{"formula": "Pb2OF2", "sg": "Ibam", "measured": "Pb2OF2 (P42/nmc): volume 19.02 Å³/atom (diffraction)", "xc": "r²SCAN+rVV10", "volume [Å³/atom]": 18.4}
{"formula": "Zn2GaPN4", "sg": "I-4, no. 82", "xc": "r²SCANh", "volume [Å³/atom]": 10.5}
{"formula": "SrAg2Si2", "sg": "I4/mmm, no. 139", "measured": "volume 20.11 Å³/atom (diffraction)", "xc": "LAK", "volume [Å³/atom]": 21.2}
{"formula": "ZrReSi", "sg": "P-62m", "xc": "DFT-r2SCAN", "volume [Å³/atom]": 16.0}
{"formula": "KCa(OH)3", "sg": "P1", "xc": "DFT-r2SCAN", "volume [Å³/atom]": 12.4}
{"formula": "YAu2Be2", "sg": "I4/mmm, no. 139", "xc": "DFT-r2SCAN", "volume [Å³/atom]": 16.6}
{"formula": "Y2PCl2", "sg": "R-3m", "xc": "r²SCAN+rVV10", "volume [Å³/atom]": 24.7}
{"formula": "Al", "case": "under biaxial strain of +1.5% in the (001) plane", "measured": "unstrained Al (Fm-3m): volume 16.60 Å³/atom (diffraction)", "xc": "PET-MAD-S 1.6 (machine-learned potential)", "volume [Å³/atom]": 16.1}
{"formula": "Gd2Be2O5", "sg": "C2/c", "xc": "DFT-PBE", "volume [Å³/atom]": 10.8}
{"formula": "Sc4Os7Ge6", "sg": "Im-3m, no. 229", "xc": "DFT-PBE", "volume [Å³/atom]": 16.1}
{"formula": "SrCd2Si2", "sg": "I4/mmm, no. 139", "xc": "DFT-r2SCAN", "volume [Å³/atom]": 22.5}
{"formula": "NiAg", "sg": "I41/amd, no. 141", "xc": "EAM (force field)", "volume [Å³/atom]": 14.5}
{"formula": "Y2AuBi", "sg": "I4/mmm, no. 139", "xc": "DFT-r2SCAN", "volume [Å³/atom]": 25.9}
{"formula": "LuGaO3", "sg": "Pnma", "xc": "DFT-r2SCAN", "volume [Å³/atom]": 11.8}
{"formula": "NaMn3O6H2", "sg": "C2/m, no. 12", "xc": "DFT-r2SCAN", "volume [Å³/atom]": 9.6}
{"formula": "WTiC2", "sg": "P-4m2, no. 115", "xc": "DFT-PBE", "volume [Å³/atom]": 13.0}